DFT results

Compound, Symmetry, Case, Theory, Remark, Result, observed
Co2Sc2O7, I41/a, -, r2SCAN+U, -, magnitude of the Sc quadrupole coupling constant 27.2 MHz; highest Sc NQR frequency 5.79 MHz, -
ordered Ba0.5Sr0.5ZnBi2, I4mm, -, r2SCAN+rVV10, -, electronic DOS at the Fermi energy 0.15 per eV per atom, -
monoclinic gallium sesquioxide, -, substitutional C impurity at the O site next to a substitutional In impurity at the Ga site, DFT-HSE06, C_O–In_Ga(+4) may not be converged; shallow levels aren't counted, highest stable charge state 4 e, -
Mg2Rh3Si, Cmmm, -, DFT-r2SCAN, -, Rh 4d projected DOS at the Fermi level (states/eV per Rh atom) 0.27; Si 3p projected DOS at the Fermi level (states/eV per Si atom) 0.13, -
LiHfNO, P-6m2, -, TASK, -, hole conductivity effective mass (directional harmonic mean) 1.211 m_0, -
CaAg2TeSe4, Imma, -, DFT-HSE06, doubtful: it includes the strain energy of another functional's geometry, formation energy per atom -0.52 eV/atom, -
MgFe(CO3)2, P-1, -, r2SCAN+U and HSE06, -, "ωLO,max 1598 1/cm", -
BiNiIn2S6, P21/m, -, r2SCAN+rVV10, -, me*[010] 0.41 m_0; electron effective mass in a direction tilted 5 degrees from the perpendicular to the ab plane 6.2 m_0, -
barium fluorogermanate, R-3m, substitutional K impurity at the Ba site, r2SCAN with HSE06 band edges, further charges may be stable, E(-/0) - E_VBM 2.03 eV; E_CBM - E(-/0) 6.54 eV, -
Ba2ZnS3, Pnma, "neutral Ba vacancy (10-fold site), 48-atom cell", DFT-PBEsol, "doubtful: the moment doesn't fit the electron count, so bands are partly filled on this k-mesh", theoretical widest DOS gap near the Fermi level EF 1.934 eV; theoretical HOMO-LUMO gap 0.000 eV, "undoped Ba2ZnS3 (Pnma): band gap = 3.18 eV (powder, optical absorption spectrum)"
NaAuNpTe3, Cmcm, -, r2SCAN+rVV10 shifted to the HSE06 gap, -, "n (E ∥ a, λ = 589 nm) 3.65; refractive index along the b axis at 589 nm 3.26; refractive index along the c axis at 589 nm 3.12", -
LuCo2Ge2, I4/mmm, "(101) face, top layer Lu, then Co", DFT-r2SCAN, -, vacuum work function 2.96 eV, -